crystal  symmetry  system  expt.  method  remark  result
TlLaTe<sub>2</sub>  R3m  fixed KLaTe<sub>2</sub> cell  -  PBE0  -  theoretical smallest direct gap 3.177 eV
NaTaN2  I-42d  (110) surface, 11.3 Å film  -  HISS  -  theoretical smallest direct gap 2.565 eV
Mg4La4N4SO3  Cm  +4.5% biaxial strain in the (001) plane, other dimensions held  -  HSE06  -  theoretical smallest direct gap 2.048 eV; ⟨σ<sub>∥</sub>⟩ (tension positive) 7.161 GPa
GaAl<sub>4</sub>AsSb<sub>4</sub>  Imm2  (100) surface, 8.6 Å thick film  -  HSEsol  -  theoretical smallest direct gap 1.389 eV
LaO<sub>2</sub>  Immm  -  -  WC  -  theoretical smallest direct gap 2.840 eV
CsMg4PAs2  P4/mmm  -  -  HISS  -  theoretical smallest direct gap 2.247 eV; hole effective mass (harmonic mean over directions) 0.968 m_e; G<sub>Hill</sub> 20.44 GPa; isotropic Young's modulus in the Voigt–Reuss–Hill (VRH) scheme 50.11 GPa; elastic stiffness coefficient c<sub>11</sub> 88.85 GPa; elastic stiffness coefficient c<sub>12</sub> 14.42 GPa
KAg<sub>3</sub>ZnC<sub>6</sub>N<sub>6</sub>  P312  fixed KAg<sub>3</sub>CdC<sub>6</sub>N<sub>6</sub> cell  -  evGW0@r²SCAN  -  theoretical smallest direct gap 5.487 eV
α-tin  Fd-3m  under uniaxial strain of -3% in the [110] direction, other dimensions fixed  unstrained Sn (α, Fd-3m): band gap = 0.0 eV (300 K)  HSE06  doubtful  theoretical smallest direct gap 0.325 eV
CsPdCl<sub>3</sub>  C2/m  -  -  rSCAN  -  theoretical smallest direct gap 1.787 eV
As  P-3m1  sheet, 1 layer  bulk As (orthorhombic, Cmce): band gap = 0.3 eV (approximate, electrical gap, conductivity vs temperature)  HSE06+D3(BJ)  -  theoretical smallest direct gap 2.848 eV
Cd<sub>2</sub>HgSeTe<sub>2</sub>  Cmc2<sub>1</sub>  -  -  HSE06  -  theoretical smallest direct gap 0.955 eV; hole effective mass (harmonic mean over directions) 0.230 m_e
RbZn<sub>2</sub>BO<sub>3</sub>Br<sub>2</sub>  R32  -  optical gap = 5.79 eV (UV absorption edge)  LDA  -  theoretical smallest direct gap 3.792 eV
Cd<sub>3</sub>SbI<sub>3</sub>  Pm  -  -  B3LYP  -  theoretical smallest direct gap 1.913 eV
6H-zinc sulfide  -  -  band gap = 3.84 eV (6H)  GLLB-SC  -  theoretical smallest direct gap 3.572 eV
Zn<sub>5</sub>S<sub>2</sub>SeTe<sub>2</sub>  Cm  (010) surface, 6.0 Å thick film  -  HSE12  -  theoretical smallest direct gap 3.314 eV
indium oxide (In<sub>2</sub>O<sub>3</sub>)  R-3  strained +2.25% in shear between [11-20] and [1-100]  unstrained In2O3 (Ia-3): band gap = 2.61 eV  SCAN+rVV10  -  theoretical smallest direct gap 1.671 eV